When Ti2InC in #194 is calculated with HSE06+D3, the shear modulus (isotropic average) is 128 GPa, the orientation-averaged Young's modulus is 304 GPa, the polycrystalline Poisson's ratio ν is 0.188, the elastic constant C11 is 358 GPa, the elastic constant C12 is 80.1 GPa and the elastic constant C13 is 67.3 GPa. When cubic potassium manganese fluoride is calculated with vdW-DF-cx, the shear modulus (isotropic average) is 29.0 GPa, the orientation-averaged Young's modulus is 75.6 GPa, the polycrystalline Poisson's ratio ν is 0.305, the elastic constant C11 is 114 GPa, the elastic constant C12 is 39.8 GPa and the elastic constant C13 is 39.8 GPa. Experiment gives KMnF3 (Pm-3m) a shear modulus of 32.5 GPa (VRH average of elastic constants of Aleksandrov et al.), a Poisson's ratio of 0.294 (cubic perovskite, 298 K, Hill average of single-crystal elastic constants, ultrasonic pulse), a C11 of 115.3 GPa (perovskite, 293 K, sound velocity) and a C12 of 39.7 GPa (perovskite, 293 K, sound velocity). When iron oxychloride in #59 is calculated with PBE0, the shear modulus (isotropic average) is 13.8 GPa, the orientation-averaged Young's modulus is 34.2 GPa, the polycrystalline Poisson's ratio ν is 0.241, the elastic constant C11 is 140 GPa, the elastic constant C12 is 48.1 GPa and the elastic constant C13 is 0.8 GPa. When hcp scandium in #194 is calculated with DFT (PBEsol), the shear modulus (isotropic average) is 34.6 GPa, the orientation-averaged Young's modulus is 86.5 GPa, the polycrystalline Poisson's ratio ν is 0.249, the elastic constant C11 is 107 GPa, the elastic constant C12 is 39.0 GPa and the elastic constant C13 is 29.6 GPa. Experimentally, it has a shear modulus of 29.1 GPa (α, close-packed hexagonal, 300 K), a Young's modulus of 75.2 GPa (298 K), a Poisson's ratio of 0.279 (polycrystal, 295 K), a C11 of 99.3 GPa (295 K, measured values compiled by Hearmon), a C12 of 45.7 GPa (hcp, single crystal, 298 K) and a C13 of 29.4 GPa (single crystal). We ran HSEsol on α-strontium phosphate and found that its shear modulus (isotropic average) is 50.9 GPa, its orientation-averaged Young's modulus is 131 GPa, its polycrystalline Poisson's ratio ν is 0.283, its elastic constant C11 is 163 GPa, its elastic constant C12 is 67.9 GPa and its elastic constant C13 is 58.3 GPa. When CaWO4 in I41/a is calculated with BLYP, the shear modulus (isotropic average) is 31.2 GPa, the orientation-averaged Young's modulus is 81.2 GPa, the polycrystalline Poisson's ratio ν is 0.303, the elastic constant C11 is 122 GPa, the elastic constant C12 is 44.4 GPa and the elastic constant C13 is 44.7 GPa. Experiment gives CaWO4 (I41/a) a shear modulus of 37.41 GPa (tetragonal, 293 K, Hill average of single-crystal elastic constants), a Young's modulus of 96 GPa, a Poisson's ratio of 0.29, a C11 of 143 GPa (single crystal, 293 K), a C12 of 61 GPa (scheelite, single crystal, 298 K) and a C13 of 50.4 GPa (single crystal, 293 K). We ran HSE06+D3 on benitoite (BaTiSi3O9) and found that its shear modulus (isotropic average) is 63.0 GPa, its orientation-averaged Young's modulus is 162 GPa, its polycrystalline Poisson's ratio ν is 0.286, its elastic constant C11 is 203 GPa, its elastic constant C12 is 72.4 GPa and its elastic constant C13 is 88.6 GPa. We ran HSEsol on yttrium hexaboride in #221 and found that its shear modulus (isotropic average) is 82.7 GPa, its orientation-averaged Young's modulus is 216 GPa, its polycrystalline Poisson's ratio ν is 0.305, its elastic constant C11 is 496 GPa, its elastic constant C12 is 28.9 GPa and its elastic constant C13 is 28.9 GPa. Measurements on it find a Young's modulus of 383 GPa. When Bi4Si3O12 in I-43d is calculated with DFT (r2SCAN), the shear modulus (isotropic average) is 55.7 GPa, the orientation-averaged Young's modulus is 130 GPa, the polycrystalline Poisson's ratio ν is 0.168, the elastic constant C11 is 144 GPa, the elastic constant C12 is 26.0 GPa and the elastic constant C13 is 26.0 GPa. When wolframite-type indium niobate is calculated with LAK, the shear modulus (isotropic average) is 63.2 GPa, the orientation-averaged Young's modulus is 169 GPa, the polycrystalline Poisson's ratio ν is 0.339, the elastic constant C11 is 267 GPa, the elastic constant C12 is 146 GPa and the elastic constant C13 is 154 GPa. When AlB2-type magnesium diboride in #191 is calculated with MS2, the shear modulus (isotropic average) is 125 GPa, the orientation-averaged Young's modulus is 295 GPa, the polycrystalline Poisson's ratio ν is 0.183, the elastic constant C11 is 451 GPa, the elastic constant C12 is 60.5 GPa and the elastic constant C13 is 40.8 GPa. Experimentally, it has a shear modulus of 115.6 GPa (polycrystal, 295 K, resonant ultrasound spectroscopy), a Young's modulus of 385 GPa (single crystal, 60 mN load, inclusion grains in sintered sample, nanoindentation) and a Poisson's ratio of 0.183 (ceramic, resonant ultrasound spectroscopy). When zirconium dodecaboride in #225 is calculated with r2SCAN+D4, the shear modulus (isotropic average) is 220 GPa, the orientation-averaged Young's modulus is 506 GPa, the polycrystalline Poisson's ratio ν is 0.152, the elastic constant C11 is 456 GPa, the elastic constant C12 is 136 GPa and the elastic constant C13 is 136 GPa. Measurements on ZrB12 (Fm-3m) find a C11 of 443 GPa (low-temperature measurement) and a C12 of 129 GPa (low-temperature measurement).